Simulation summary

## LaAlGe in I41md, +1.2% biaxial strain in the (001) plane
revPBE+D3(BJ) results
volume: 22.9 Å³/atom
experiment: unstrained LaAlGe (I41md): volume = 23.23 Å³/atom (diffraction)

## ordered Sr0.2Ca0.8O in I4/m
r2SCAN+rVV10 results
volume: 14.3 Å³/atom

## BN (boron nitride) in Fmm2, (010) biaxial strain, ε = +1.5%
rev-vdW-DF2 results
bulk modulus: 119 GPa
experiment: unstrained BN (zinc blende, F-43m): bulk modulus = 395 GPa (single crystal, 295 K, x-ray diffraction in diamond anvil cell)

## beta-WB in Cmcm
RPBE results
volume: 10.6 Å³/atom
experiment: WB (I41/amd): volume = 10.27 Å³/atom (diffraction)

## LiMg2Ge in Fm-3m
PBE results
volume: 19.2 Å³/atom

## LaOSe in Cmce
r2SCAN+rVV10 results
density: 6.24 g/cm³
energy above competing phases: 25 meV/atom
cohesive energy: 6.13 eV/atom

## Sr2ZrTiO6 in P4/mmm
PBE results
volume: 13.3 Å³/atom

## SrAlSiH in P3m1
PBEsol on HSE06 bands+SOC results
remark: doubtful: the k-mesh, or the interpolation on it, may be too coarse
electron mobility at 300 K (mean over directions): 150.3 cm²/(V s)
electron mobility at 300 K (in the basal plane): 207.4 cm²/(V s)
electron mobility at 300 K (along c): 36.10 cm²/(V s)

## PrAgSn in P6_3mc
r²SCAN results
remark: 4f moments left out
net magnetic moment: 0.00 μB/atom

## HfOTe in P4/nmm
PBE results
density: 8.25 g/cm³
energy above competing phases: 63 meV/atom
cohesive energy: 6.06 eV/atom

## SnSe:Na ([Na] = 10^18.2 cm⁻³, growth temperature 310 °C, anion share 1)
HSE (33% exact exchange) defect energies in mass action results
remark: in holes, at the solubility limit
log10 of the doping limit per cm³: 18.82

## zinc blende indium(III) phosphide in F-43m
PBEsol results
calculated band gap: 0.56 eV
experiment: band gap = 1.35 eV (sphalerite, at Γ)

## BiThTe in P4/nmm
r2SCAN, for the best-conducting or the mean polarisation results
energy of the lowest plasmon for the best-conducting or the mean polarisation: 15.74 eV

## CsMn(CN)3 in I4/mmm
r2SCAN+rVV10 results
formation energy: -0.26 eV/atom

## Cs2Tl2Al3F13 in P2/m
r2SCAN+rVV10 results
density: 5.04 g/cm³
energy above competing phases: 33 meV/atom
cohesive energy: 4.82 eV/atom

## CsNbS3 in P6_3mc
HSE06 results
calculated band gap: 1.12 eV